Calculated properties

Cs2CoI4 in Pnma; r2SCAN+U+rVV10; average net Bader charge per Cs atom: 0.84 e; average net Bader charge per Co atom: 0.87 e; average net Bader charge per I atom: -0.64 e
MgZnO2 in R-3m, -0.8% uniaxial strain along [0001]; PBEsol+U; computed lowest direct band-gap energy E_dir: 2.947 eV [experiment: MgZnO2 (alloy, P63mc): band gap = 4.5 eV (film)]
rhombohedral TlGaF6 in R-3, biaxial ε_∥ = +1.5%, (0001) plane; G0W0+BSE; E_B of the lowest-lying direct exciton: 1.067 eV; lowest dipole-allowed exciton energy: 5.992 eV; n(589 nm) with excitonic effects: 1.552
cubic TiFeRuSn in F-43m; DFT (r2SCAN); mean force-constant self-term for Ti: 157 N/m; mean force-constant self-term for Fe: 154 N/m; mean force-constant self-term for Ru: 228 N/m; mean force-constant self-term for Sn: 230 N/m